Cu2NaO2 [#12] by r2SCAN+U -> theoretical band gap 1.5 eV; vs lab value: Cu2NaO2 (Pnma): optical gap 2.25 eV (for light polarised along the Cu²⁺ chains, between 7 and 300 K, by spectroscopic ellipsometry, on a single crystal)
SnGe7Te8 [#160] by HSE06 hybrid DFT -> theoretical band gap 0.6 eV